With GGA-PBEsol, we obtain for Ag2AlF5 (space group Immm) a calculated lowest direct band-gap energy E$_{dir}$ of 1.397 eV. With r²SCAN with HSE06's shift, we obtain for La$_{0.43}$Al$_{0.22}$Hf$_{0.18}$Zr$_{0.17}$O$_x$N$_y$ glass (N/(N+O) = 0.46) (remark: a learned potential made the glass) a calculated Tauc gap energy E$_T$ of 3.108 eV and a refractive index (633 nm) of 2.330. Calculations on trigonal Sn$_2$Ag$_2$ScY (space group P3m1, No. 156) with r²SCAN yield a DOS at the Fermi level (SOC included) of 0.15 per eV per atom. Calculations on CsBa2Br5 (space group P21/c) with r²SCAN+rVV10 yield an average Cs vibrational frequency ω$_{av}$ of 56 cm⁻¹, an average Ba vibrational frequency ω$_{av}$ of 84 cm⁻¹ and an average Br vibrational frequency ω$_{av}$ of 87 cm⁻¹. Calculations on Ca2Cu2AsSb (space group Pmma) with r²SCAN yield a density of 5.144 g/cm^3 and an average nearest-neighbor distance of 2.677 Å. Calculations on tetragonal RhCs$_3$F$_7$ (space group P4/mbm, No. 127) with r²SCAN yield a m(Rh) of 0.58 μB. With r²SCAN, we obtain for orthorhombic BiTiSb (space group Fmmm, No. 69) an imaginary dielectric function ε$_2$ (interband only) at 0.5 eV of 44, an imaginary dielectric function ε$_2$ (interband only) at 0.75 eV of 42, an imaginary dielectric function ε$_2$ (interband only) at 1 eV of 33, an imaginary dielectric function ε$_2$ (interband only) at 1.25 eV of 35, an imaginary dielectric function ε$_2$ (interband only) at 1.5 eV of 33 and an imaginary dielectric function ε$_2$ (interband only) at 2 eV of 31. Calculations on monoclinic Sn$_2$Rh$_4$Ca$_3$ (space group C2/m, No. 12) with r²SCAN yield a DOS at the Fermi level (SOC included) of 0.62 per eV per atom. Calculations on monoclinic NpLa$_2$Tl$_3$Se$_6$ (space group C2/m, No. 12) with r²SCAN+rVV10 yield a hole effective mass along the b axis of 7.5 m_e and a hole band mass in a direction inclined at 6° to [100] of 9.2 m_e. With r²SCAN+rVV10, we obtain for the (10-12) surface of trigonal Mg$_2$SrAs$_2$ (space group P-3m1, No. 164) (outermost layer a half-occupied layer of Sr, subsurface Mg, from the bulk band edges) a surface electron affinity (EA) of 1.8 eV. With r²SCAN, we obtain for tetragonal Ga$_4$RhNi$_3$Y$_2$ (space group P-4m2, No. 115) a CIELAB lightness L* of 80, an a* coordinate in CIELAB color space of 2, a CIELAB b* of 5 and a C* value in CIELAB color space of 5. Calculations on the Bi$_\text{i}$ defect in monoclinic bismuth titanate with HSE (remark: further charges may be stable; From another starting structure this defect rearranged the whole cell, so a lower form exists, its energies are upper limits, and its levels may be wrong) yield a trap level E$_t$ − E$_v$ (3+/1+) of 2.79 eV, a trap depth E$_c$ − E$_t$ (3+/1+) of 1.04 eV, a trap level E$_t$ − E$_v$ (1+/1-) of 3.27 eV and a trap depth E$_c$ − E$_t$ (1+/1-) of 0.56 eV. Calculations on CdSeO3 (space group Pnma) with r²SCAN yield a Fröhlich coupling constant α for electrons of 2.62, a polaron binding energy E$_{pol}$ (electron) of 120 meV, an electron polaron effective mass of 1.3 m_e, a hole–LO-phonon Fröhlich coupling α$_h$ of 4.93, a polaron binding energy E$_p$ (holes) of 235 meV and a m$_{pol}$ (holes) of 12 m_e. With r²SCAN, we obtain for hexagonal CuLaO$_2$ (space group P6$_3$/mmc, No. 194) (temperature: 300) a lattice thermal conductivity along the most conductive direction at 300 K (BTE, r2SCAN) of 15.44 W/m·K, a r2SCAN-BTE orientationally averaged lattice thermal conductivity at 300 K in the isotopically pure limit of 13.68 W/m·K, a r2SCAN BTE 4ph share of heat-carrying phonon scattering at T = 300 K of 14.6 %, a mean free path above which phonons carry half of the heat at 300 K (Boltzmann transport, r²SCAN) of 121.6 nm, a lattice thermal conductivity along the a axis at 300 K from the Boltzmann transport equation with r2SCAN of 12.73 W/m·K and a κ$_L$ along b at 300 K (r2SCAN, phonon BTE) of 12.73 W/m·K. Calculations on the S$_\text{Se}$ defect in monoclinic ordered SrSe$_{0.2}$S$_{0.8}$ (space group C2/m, No. 12) with r²SCAN+rVV10 with HSE06 band edges yield a trap level E$_t$ − E$_v$ (1+/0) of 0.00 eV and a trap depth E$_c$ − E$_t$ (1+/0) of 3.29 eV. Calculations on monoclinic Ta$_3$YO$_9$ (space group P2$_1$/m, No. 11) with r²SCAN yield an average QTAIM atomic volume of Y of 12.3 Å3, an average QTAIM atomic volume of Ta of 9.1 Å3 and an average QTAIM atomic volume of O of 13.5 Å3. Calculations on tetragonal Pt$_4$MgY$_2$Ge$_3$ (space group P-4m2, No. 115) with r²SCAN yield a per-atom electron population of the occupied Ge(4p) states of 3.1 and a barycentre of the filled part of the Ge 4p band referenced to the Fermi energy of -3.96 eV. With r²SCAN, we obtain for cubic CoAsTe (space group P2$_1$3, No. 198) an average Bader charge of Co of 0.17 e, an average Bader charge of As of -0.19 e and an average Bader charge of Te of 0.02 e. With r²SCAN+rVV10 with HSE06 band edges, we obtain for the indium (101)/tellurium (10-10) interface (remark: this method failed a lab check: a barrier's change between two metals on one substrate) a Schottky barrier to the conduction band of 0.49 eV and a Schottky barrier to the valence band of -0.08 eV. Calculations on trigonal ScAg$_2$LuO$_4$ (space group P-3m1, No. 164) with r²SCAN yield an in-plane electron effective mass m*$_{ab}$ of 1.0 m_e and an electron mass parallel to the c-axis of 0.31 m_e. With r²SCAN-L, we obtain for tetragonal barium zirconate (space group I4/mcm, No. 140) (biaxially strained by -3% in the (001) plane) a mean atomic volume of 14 Å³ per atom. Experiment gives unstrained BaZrO3 (Pm-3m) a volume of 14.73 Å³/atom (diffraction). With r²SCAN, we obtain for tetragonal ordered Hf$_{0.25}$Zr$_{0.75}$Fe (space group P4/mmm, No. 123) a mean imaginary part of the interband dielectric function from 800 to 2500 nm of 38. Calculations on monoclinic BiAg$_2$LaS$_4$ (space group P2/m, No. 10) with r²SCAN yield a rigidity modulus of 14.8 GPa, an E of 41.3 GPa, a Poisson ratio of 0.39, a density of 6.28 g/cm^3, a bulk modulus −V(∂P/∂V) of 60.5 GPa and a universal anisotropy index A^U of 2.7. Calculations on Sc2Co3Zn (space group R-3m) with r²SCAN yield a per-atom electron population of the occupied Sc(3d) states of 2.0, a barycentre of the filled part of the Sc 3d band referenced to the Fermi energy of -2.04 eV, a per-atom electron population of the occupied Co(3d) states of 7.8, a barycentre of the filled part of the Co 3d band referenced to the Fermi energy of -2.59 eV, a per-atom electron population of the occupied Zn(3d) states of 9.9 and a barycentre of the filled part of the Zn 3d band referenced to the Fermi energy of -7.53 eV.